DFT results

formula	symmetry	method	remark	formation energy [eV per atom]	lab value
orthorhombic RhTe2	Pnma	r²SCAN	-	-0.4	-
trigonal Ti2HfCN2	P3m1	WC	doubtful: it includes the strain energy of another functional's geometry	-1.8	-
trigonal Ta2Re	P-3m1	r²SCAN	-	-0.3	-
NaBa3NbO6	R-3c	r2SCANh	-	-2.9	-
hexagonal ordered Ti0.5Zr0.5N	P-6m2	r²SCAN	-	-1.8	-
orthorhombic In3AsSe3	Pmm2	r²SCAN	-	-0.6	-
orthorhombic Na3CuO2	Ibam	r²SCAN	-	-1.2	-
tetragonal Mg2Pt	I4/mcm	r²SCAN	-	-0.7	formation enthalpy -196 kJ/mol (at 298 K, by solution calorimetry)
LiGe2N3	Cmc21	r²SCAN	-	-0.4	-
Cs2PdBr6	P-3m1	HSEsol	-	-1.1	-
trigonal Ba3Sr2Nb4O15	P-3m1	r²SCAN	-	-3.2	-
monoclinic LiCrF4	P21/c	GGA-PBE	-	-2.8	-